DFT results

crystal; symmetry; case; method; remark; result; experiment
PaBr11; P-1; -; r2SCAN+rVV10 shifted to the HSE06 gap; -; "direct optical absorption onset E_onset at 1 μm⁻¹ 2.90 eV; theoretical onset–gap separation (E_onset − E_gap) 0.08 eV; direct optical absorption onset E_onset at 10 μm⁻¹ 3.12 eV; direct contribution to the absorption coefficient at 589 nm 0.00 per μm; ideal solar cell efficiency η (thickness L = 0.5 μm, direct absorption) 5.6 %"; -
B2 BaSe; -; -; DFT (PBEsol); -; mean atomic volume 30.1 A^3/atom; BaSe (Fm-3m): volume = 35.94 Å³/atom (diffraction)
Hf4AsTe7; P3m1, #156; -; r2SCAN meta-GGA; -; "shear modulus μ 15 GPa; Young's modulus E 37 GPa"; -
In3Pd2Ca3Ge; P-62m, #189; -; r2SCAN meta-GGA; -; "shear modulus μ 30.6 GPa; Young's modulus E 78.6 GPa; Poisson ratio (ν) 0.28; ρ_calc 5.99 g/cm^3; bulk modulus of elasticity 60.0 GPa; elastic anisotropy index Aᵁ 0.08"; -
Mn2ErGe2; I4/mmm, #139; -; r2SCAN meta-GGA; metallic, and in good metals electrons carry most of the heat; "K/μ 1.77; longitudinal sound velocity 4.39 km s⁻¹; transverse wave speed c_T 2.49 km s⁻¹; mean sound speed 2.77 km s⁻¹; Debye temp. 316 K; lower limit of lattice thermal conductivity 0.77 W/mK"; -
TcTlCsF6; P42nm, #102; -; r2SCAN meta-GGA; -; "distance to the convex hull 59 meV per atom; cohesive energy of the solid 4.14 eV per atom; ρ_calc 4.57 g/cm^3; energy of formation including the spin-orbit interaction -2.528 eV per atom"; -
Al4NAs3; Amm2; +2% biaxial strain in the (010) plane; r2SCAN meta-GGA; -; lowest zone-center optical phonon frequency (negative if imaginary) -131.6 cm-1; -
PdSbAs; P213, #198; -; r2SCAN meta-GGA; -; "shear modulus μ 47.1 GPa; Young's modulus E 123 GPa; Poisson ratio (ν) 0.31; ρ_calc 8.13 g/cm^3; bulk modulus of elasticity 108 GPa; elastic anisotropy index Aᵁ 0.62"; -